compound  space group  system  functional  remark  result  experiment
NiBaH6  R-3m, no. 166  -  r²SCAN  -  volume 10.9 Å³/atom  -
C8H6N2O4  C2221, no. 20  -  r2SCAN+rVV10  -  elastic constant (C44) 5.0 GPa; elastic constant (C55) 9.6 GPa; elastic constant (C66) 2.4 GPa  -
Ti2PbO5  Pmmn, no. 59  pressure: 4.5 GPa  GGA-PBEsol  without LO-TO splitting  highest zone-center phonon frequency 760 cm-1  -
In2Zn3O6  P21/m, no. 11  -  r²SCAN  -  bulk modulus 144 GPa  -
melt-quenched amorphous In0.14Ge0.22Te0.64  -  -  r2SCAN with HSE06's shift  a learned potential made the glass  refractive index at 1550 nm 4.270  -
orthorhombic CuTe(001)/tetragonal PbTiO3(100) stack  -  -  r2SCAN+rVV10  -  shortest distance across 3.22 Å; interface dipole -0.54 eV  -
CaN6  Fddd, no. 70  C_N, at (x, y, z) = (0.12, 0.12, 0.5), Wyckoff 16g  r2SCAN with HSE06 band edges  further charges may be stable  unpaired electrons (charge 0) 1; unpaired electrons (charge -1) 0.00  -
PaPbF6  Fm-3m, no. 225  -  r²SCAN  -  energy above hull 72 meV/atom; cohesive energy 5.29 eV/atom; density 4.54 g/cm³; formation energy with spin-orbit coupling -3.434 eV/atom  -
In2ScCsBr6  P21/c, no. 14  -  r2SCAN+rVV10  -  volume 34.9 Å³/atom  -
CeMg3  Fm-3m  -  r²SCAN  -  absorption of a small sphere in water (400 to 700 nm) 20 μm²/μm³; absorption of a small sphere in water (700 to 1350 nm) 5.1 μm²/μm³  -
InZn2Ca  Pmma, no. 51  -  r²SCAN  -  permittivity at 633 nm (ε1) -11; permittivity at 633 nm (ε2) 27  -
HfNbMnCo  F-43m  -  r²SCAN  -  states at the Fermi level 0.46 per eV per atom  -
orthorhombic MnErO3  -  -  r2SCAN+U shifted to the HSE06 gap  -  refractive index at 589 nm (along a) 2.37; refractive index at 589 nm (along b) 2.25; refractive index at 589 nm (along c) 2.48  -
Al2Zn2Hg  Immm, no. 71  -  r2SCAN+rVV10, from the Fermi surface  -  mean plasma frequency 9.48 eV  -
In5AuSr  P4/mmm, no. 123  -  r²SCAN  -  theoretical band gap with spin-orbit coupling 0.00 eV  -
CuAg2F4  Cmce, no. 64  +0.5% isotropic strain within the (001) plane  PBEsol+U+D3(BJ)  -  largest spin moment on one atom 0.725 μB  -
Ru5WSi4  R-3m, no. 166  double counting: fixed, bands: pbesol, kelvin: 600  PBEsol+DMFT at 600 K with a fixed double counting  -  magnetic ions' share of the states at the poorer edge of the gap by DMFT, taken as 0 if there is no gap or a wide band sets it 0.00 %  -
Al2InMgBa  Imm2, no. 44  -  r²SCAN  -  nearest neighbours (Al–Al) 2.78 Å; nearest neighbours (In–Al) 2.80 Å; nearest neighbours (Mg–Al) 2.82 Å; nearest neighbours (Ba–Al) 3.59 Å  -
Al2InScCu4S4Se4  C2, no. 5  +1% isotropic strain within the (100) plane  GGA-PBEsol  -  theoretical smallest direct gap 0.874 eV  -
NiAs-type CuSn  P63/mmc, no. 194  -1.2% isotropic strain within the (10-10) plane  HSE  -  theoretical band gap 0.00 eV  -
amorphous Hf79Zr15Ba6 oxide  -  -  r2SCAN+rVV10  a learned potential made the glass  electronic dielectric constant 4.34; static dielectric constant 20.4  -
Ga9Co3Sm2  Cmcm, no. 63  -  r²SCAN  -  width of the hyperbolic range of photon energy 0.00 eV; chroma C* 2; lightness L* 78; redness a* 2; yellowness b* -1.4; least plasma energy over polarisations 2.30 eV  -
TaGd3O7  Cmcm, no. 63  -  HSE  -  theoretical least direct gap 4.90 eV  -
TlNaO  Pmmn, no. 59  -  AM05  -  hole mass (harmonic mean over directions) 0.729 m_e  -
Al2Ca3As4  C2/m, no. 12  -  r2SCAN+rVV10  -  formation energy -1.15 eV/atom  -
Mo0.75W0.25Se2/MoTeSe van der Waals heterostructure  -  -  r2SCAN+rVV10 with HSE06 band edges  this method failed a lab check: barrier for holes  hole barrier from the lower sheet into the upper -0.223 eV  -
BiLaO4  I41/a, no. 88  -  r2SCAN with spin–orbit coupling  -  undoped Seebeck coefficient with scattering by density of states (900 K) -870 μV/K  -
Na6RhF12  P-1  -  r²SCAN  -  other spins edge below the valence band top 0.18 eV; other spins edge above the conduction band bottom 2.36 eV  -
3C-SiC  F-43m  O on C's site next to a vacancy of C  HSE  -  net spin moment (charge +4) 0 μB; net spin moment (charge +3) 1 μB; net spin moment (charge +2) 0 μB; net spin moment (charge +1) 1 μB; net spin moment (charge 0) 0 μB  -
Heusler AlCu2Ti  -  -  HSE  -  volume 13.5 Å³/atom  volume = 13.66 Å³/atom (diffraction)
formicaite (C2H2CaO4)  -  -  r2SCAN+rVV10  -  hole mass (in the ab plane) 9.9 m_e; hole mass (along c) 8.1 m_e  -
cubic ErMg(100)/monoclinic La2Si2O7(011) stack  -  -  r2SCAN+rVV10  -  shortest distance across 2.19 Å; interface dipole 3.15 eV  -